First-principles data

PET-OMAD-S (machine-learned potential) predicts that AlV₂ in I4/mmm has a formation enthalpy of -0.14 eV per atom.
DFT-r2SCAN gives AgPtBa₂ in Amm2 a volume-normalised absorption cross-section of a small spherical particle in water over 400–700 nm of 20 μm²/μm³ and a volume-normalised absorption cross-section of a small spherical particle in water over 700–1350 nm of 8.7 μm²/μm³.
DFT-r2SCAN predicts that Pd₂RhHf in P4/mmm has an unscreened Drude plasma energy of 4.40 eV, a lowest principal unscreened plasma frequency of 4.13 eV, a first (lowest) plasmon energy of 9.74 eV, a percentage of solar radiation absorbed by an opaque slab of 47 %, a daylight transmittance of a 10 nm film of 14 % and a width of the hyperbolic frequency range of 0.00 eV.
DFT-PBEsol predicts that CoCsS₂ in Immm has a DOS within ~0.2 eV of EF of 0.684 states/eV per atom, a near-EF spin polarization of -34.59 % and a largest atomic spin magnetic moment of 0.444 μ_B.
GFN1-xTB (tight binding) predicts that Ti₆O in P-31m (uniaxial strain ∥ [11-20]: +2%) has a lowest optical-branch frequency at the BZ center (negative for an imaginary mode) of 158.0 1/cm.
DFT-r2SCAN gives NiSc₃Ge₃ in C2/m an elastic stiffness constant C46 of 6.7 GPa.
HISS predicts that the (11-20) surface of PdNiF6 in R-3 (7.4 Å film) has a surface electron affinity of 7.21 eV.
DFT-r2SCAN gives Mn5Al in P-3m1 a maximum local moment m_max of 3.75 μ_B, a μ_0M_s of 0.48 T, an abs((N_↑ − N_↓)/(N_↑ + N_↓)) at EF of 8 % and a FM stabilisation energy against the most favourable competing order of -173 meV per magnetic atom.
N12 predicts that the P_{Se} defect (next to 2 Pb and 3 Sn) in SnPbSSe in Cm (1 of 6 replaced) (remark: doubtful: it includes the strain energy of another functional's geometry) has a substitution energy E_sub of 1.63 eV.
When CsClO3 (R3m) is measured, the refractive index is 1.587 (powder, at 589 nm, in the basal plane, grain immersion in white light). DFT-r2SCAN predicts that CsClO3 in R3m has an optical dielectric constant of 2.44, an ε_ionic of 2.87, an index of refraction of 1.56, a birefringence of 0.102, an optical reflectivity at photon energies below Eg of 0.048 and an electronic polarizability αe of 7.58 Å³ per formula unit.
DFT-r2SCAN gives AlRhU in P-62m a R at λ = 450 nm of 47 %, a R at λ = 550 nm of 55 %, a R at λ = 633 nm of 56 % and a R at λ = 650 nm of 57 %.
DFT-r2SCAN predicts that WP4 in C2/c (remark: metallic, and in good metals electrons carry most of the heat) has a Pugh's ductility index (B/G) of 1.43, a compressional wave velocity of 6.84 km/s, a transverse sound velocity of 4.11 km/s, an average sound velocity of 4.55 km/s, a Debye temperature θD of 534 K and a κ_min of 1.3 W/mK.
DFT-HSE06 gives Sn on In's site next to a vacancy of Zn in InGaZnO4 in P2/m (an ordered alloy) (remark: Sn_In–v_Zn can rearrange into a lower defect) a pair binding energy for EF at midgap (energy released on pairing) of 0.71 eV and a pair binding energy for EF at the CBM (energy released on pairing) of 0.71 eV.
DFT-r2SCAN gives PtTiO4 in I41md a bulk elastic modulus of 247 GPa.
DFT-r2SCAN gives Gd₂CN₃I in Cmmm a net magnetization of 0.00 μB/atom.
r2SCAN+rVV10 gives C₁₃H₉N₃O₅ in P2₁ an energy above the ground-state hull of 422 meV per atom, an E_coh of 5.13 eV per atom and a mass per unit volume of 1.68 g/cm^3.
DD-RSH-CAM gives AlNaGeO₄ in I-4 a computed band-gap energy of 8.88 eV.
r2SCAN+rVV10 predicts that Pnma MoO₃ (100)/I-42d ZnSnP₂ (110) has a work of separation (WoS) of 0.42 J/m^2, a minimum interfacial distance of 1.65 Å and a dipole-induced potential shift at the interface of 1.04 eV.
r2SCAN+rVV10 with HSE06 band edges gives interstitial V in alpha-V2O5 in Pmmn (in the growth that favours it most) an E_form at the VBM (q = +5) of -7.97 eV, an E_form at the VBM (q = +4) of -6.49 eV and an E_form at the VBM (q = +3) of -5.16 eV.
DFT-r2SCAN predicts that Y₄La₃ in I4/mmm has a DOS(EF) of 0.95 per eV per atom.
DFT-PBEsol predicts that Ga₅NP₄ in I-4 has a bulk elastic modulus of 98 GPa.
r2SCAN+rVV10 gives non-crystalline Ge₅₀Se₃₉Si₁₁ (remark: a learned potential made the glass) an optical dielectric constant of 12.0 and an εs of 19.1.
r2SCAN+rVV10 predicts that hexagonal In₂ZnS₄ in P-3m1 (T = 300 K) has a lattice contribution to the thermal conductivity of 4.0 W/mK, a kL (no isotope scattering) of 4.1 W/mK, a lattice contribution to the thermal conductivity with 100 nm grains of 2.8 W/mK, a phonon thermal diffusivity Dph of 2.5 mm²/s, a volumetric heat capacity at constant volume of 1.64 MJ/(m³ K) and a heat-capacity-weighted mean anharmonic linewidth relative to frequency (%) of 6.5.
DFT-r2SCAN predicts that a dilute O solute on B's site in Sc2Rh5ZnB2 in P4/mbm (remark: with a chemical potential of -1.27 eV for the replaced atom) has a solution energy relative to the elemental solute of -0.39 eV.
r2SCAN+rVV10 predicts that the (1 0 1) ordered In₀.₇₅Ga₀.₂₅Sb surface in I-42m (Sb-terminated, with In beneath) has an E_vac − EF of 4.59 eV.
DFT-r2SCAN predicts that RuDySr₂O₆ in P2₁/c has an elastic stiffness constant C44 of 69.7 GPa, an elastic stiffness constant C55 of 62.1 GPa, an elastic stiffness constant C66 of 96.0 GPa, an elastic stiffness constant C15 of -3.0 GPa, an elastic stiffness constant C25 of 2.7 GPa and an elastic stiffness constant C35 of -1.9 GPa.
r2SCAN+D3(BJ) predicts that As₂Se₃ in C2/m (uniaxial strain ∥ [010]: -1%) has a strain energy per atom of 0.695 meV per atom and a uniaxial stress (tension positive) of -0.943 GPa.
DFT-HSE06 predicts that SrPa(BO3)2 in R-3 has a computed direct gap Eg^dir of 3.02 eV.
r2SCAN+rVV10 predicts that Tm5Sb3 in P63/mcm has a formation enthalpy of -1.04 eV per atom.
DFT-r2SCAN gives YbRaF₅ in C2/c a dNN(Yb–F) of 2.20 Å and a dNN(Ra–F) of 2.73 Å.
DFT-r2SCAN gives Tl₂PO₃ in Pbca an energy separation between the two highest valence bands of 0.00 eV.
DFT-PBEsol predicts that CoPt5 in P4/mmm has a plasma frequency of the majority-spin carriers of 5.0 eV, a majority-spin electronic density of states N_↑(EF) of 0.75 per eV per atom, a λ (majority spin) of 0.41, a λtr (majority spin) of 0.45, a spin-resolved plasma frequency (minority channel) of 4.6 eV and a Fermi-level DOS of minority-spin electrons of 0.74 per eV per atom.